First-principles data

Task: estimate the r²SCAN result for LaNi2Ge2 in No. 139.
Answer: unscreened Drude plasma energy 4.65 eV, lowest principal unscreened plasma frequency 4.29 eV, opaque-surface solar absorptance α_sol 48 %, visible light transmittance of a 10 nm film 36 % and ⟨ε2^inter⟩ (800–2500 nm) 18

Q: What does r²SCAN give for Nb14RhPd in No. 65?
A: The Nb 4d contribution to N(EF) in states per eV per Nb atom is 0.82, the Rh 4d contribution to N(EF) in states per eV per Rh atom is 0.40 and the Pd 4d contribution to N(EF) in states per eV per Pd atom is 0.35.

Q: What does r2SCAN+rVV10 give for hexagonal tungsten carbide (10-10) grown on orthorhombic LiC(011), fit 2 (remark: this method failed a lab check: work of separation)?
A: The ideal work of separation is 0.482 J/m^2.

As measured, CO2 (Pa-3) has a volume of 14.82 Å³/atom (150 K, diffraction).
Q: What does LDA give for carbon dioxide in No. 136?
A: The average volume per atom is 12.3 A^3/atom.

Task: estimate the r2SCAN+D3(BJ) result for an atomically thin sheet of NaAlP2Se6 in No. 5 (number of layers: 1).
Answer: cleaving energy 0.27 J/m^2

Task: estimate the r²SCAN result for gamma-brass Ag5Zn8 (remark: metallic, and in good metals electrons carry most of the heat).
Answer: K/G 1.94, speed of longitudinal sound waves 4.45 km s⁻¹, S-wave velocity VS 2.46 km s⁻¹, average speed of sound 2.74 km s⁻¹, θD 328 K and κph,min 0.84 W/(m·K)

Task: estimate the HSE06 result for Ga2SiO5 in Cmcm.
Answer: computed smallest direct gap 5.587 eV

Task: estimate the r²SCAN result for gamma-sodium hexafluorozirconate.
Answer: convex hull distance ΔE_hull 1 meV atom⁻¹, cohesive energy Ec 5.10 eV per atom and density ρ 3.53 g/cm^3

Task: estimate the r2SCAN+rVV10 result for an amorphous solid of 38.7% Si3N4, 61.3% AlN by moles (remark: a learned potential made the glass).
Answer: ε∞ 4.21 and static relative permittivity 10.1

Q: What does r2SCAN+rVV10 give for monolayer SnSe on Al(111)?
A: The unrelaxed work of separation W_sep is 0.608 J/m^2, the vertical distance between the monolayer and the surface is 2.951 Å, the contact work function is 4.120 eV and the VL shift on addition of the two-dimensional layer is -0.072 eV.

Q: What does PET-MAD-S 1.6 (machine-learned potential) give for YOsGe3 in No. 107?
A: The ΔEf is -0.39 eV per atom.

Task: estimate the r²SCAN result for AuAg2In in No. 119 (remark: doubtful: the k-mesh, or the interpolation on it, may be too coarse).
Answer: lattice constant a 4.188 Å and cell length c 8.367 Å

Task: estimate the PBEsol result for the BaAg2Sn2 (100) surface in No. 139 (slab thickness = 7.2 Å).
Answer: γ_surf 0.81 J/m^2

Q: What does r²SCAN give for LaY3(BO3)4 in No. 155?
A: The convex hull distance ΔE_hull is 45 meV atom⁻¹, the cohesive energy Ec is 7.08 eV per atom and the density ρ is 4.19 g/cm^3.

Q: What does r²SCAN give for the ZnBeSi2N4 (102) surface in No. 82?
A: The γ_surf is 2.51 J/m^2.

Task: estimate the r2SCAN+rVV10 with HSE06 band edges result for F on the Te site in Cu2CdSiTe2Se2 in No. 42 (defect formation energy minimized over growth conditions).
Answer: formation energy (EF = Eg/2) 1.78 eV